{"formula": "CaIrPb2", "sg": "Cmcm", "case": "+1% biaxial strain in the (001) plane", "xc": "HSE06", "DOS within ~0.2 eV of EF [states/eV per atom]": 0.400, "E_strain [meV per atom]": 1.074, "⟨σ∥⟩ (tension positive) [GPa]": 0.757}
{"formula": "BaZn6Ge2", "sg": "P4/mmm", "xc": "r²SCAN", "volume-normalized absorption cross section of a small nanosphere in water (400–700 nm) [μm²/μm³]": 8.3, "volume-normalized absorption cross section of a small nanosphere in water (700–1350 nm) [μm²/μm³]": 4.7}
{"formula": "RbCrW2O8", "sg": "P-3m1", "xc": "r²SCAN+U", "electron DOS effective mass [mₑ]": 4.6, "CB effective density of states at 300 K [cm⁻³]": 2.5e+20, "gap to the next-higher conduction band in the same spin channel [eV]": 0.00, "hole effective mass mh* [mₑ]": 5.1, "density-of-states mass md* for holes [mₑ]": 10, "hole effective density of states (Nv) at 300 K [cm⁻³]": 7.9e+20}
{"formula": "Na2PaU2Se6", "sg": "C2/m", "xc": "r²SCAN+rVV10", "magnitude of the Pa spin magnetic moment with spin-orbit coupling [Bohr magnetons]": 1.00, "magnitude of the U spin magnetic moment with spin-orbit coupling [Bohr magnetons]": 2.44, "spin contribution to the total magnetic moment with SOC [μB per formula unit]": 6.72}
{"formula": "BaSm2PtO5", "sg": "P4/mbm", "case": "interstitial oxygen", "xc": "r²SCAN with HSE06 band edges", "remark": "further charges may be stable", "PL band width W(300 K) for electron capture by the 0 state [eV]": 0.60}
{"formula": "ordered Rb0.5K0.5F", "sg": "Fm-3m", "xc": "TPSS", "computed lowest direct bandgap [eV]": 6.667}
{"formula": "Pd5AuSb", "sg": "P4/mmm", "xc": "r²SCAN", "distance between the nearest palladium and antimony atoms [Å]": 2.63, "distance between the nearest palladium and gold atoms [Å]": 2.83, "first-neighbor distance r(Pd–Pd) [Å]": 2.83}
{"formula": "Na2Cd(PO4)F", "sg": "Pnma", "xc": "r²SCAN", "Cd 4d electron count per atom (filled states)": 9.9, "VBM-referenced center of mass of the occupied Cd 4d partial DOS [eV]": -6.08, "P 3p electron count per atom (filled states)": 1.1, "VBM-referenced center of mass of the occupied P 3p partial DOS [eV]": -4.63, "O 2p electron count per atom (filled states)": 5.1, "VBM-referenced center of mass of the occupied O 2p partial DOS [eV]": -2.48}
{"formula": "Sr4LaO(BO3)3", "sg": "Cm", "xc": "r²SCAN", "hull distance [meV per atom]": 9, "cohesive energy per atom [eV/atom]": 6.39, "theoretical density [g/cm³]": 4.31}
{"formula": "tetragonal perovskite potassium niobate", "case": "-4.5% uniaxial strain parallel to [001]", "measured": "unstrained KNbO3 (orthorhombic perovskite, Amm2): highest zone-centre phonon 600 cm⁻¹ (ceramic, 300 K, Raman)", "xc": "PBEsol", "remark": "doubtful: two programs disagree under PBEsol; without LO-TO splitting", "ω_max(Γ) [cm⁻¹]": 559}
{"formula": "Sc4Pd2Ga", "sg": "R-3m", "xc": "r²SCAN", "width of the hyperbolic frequency range [eV]": 0.00, "mean imaginary part of the interband dielectric function from 800 to 2500 nm": 35}
{"formula": "SrTiSi3O9", "sg": "P-6c2", "xc": "r²SCAN", "mean atoms-in-molecules (AIM) charge on Sr [e]": 1.73, "mean atoms-in-molecules (AIM) charge on Ti [e]": 2.45, "mean atoms-in-molecules (AIM) charge on Si [e]": 3.33, "mean atoms-in-molecules (AIM) charge on O [e]": -1.58}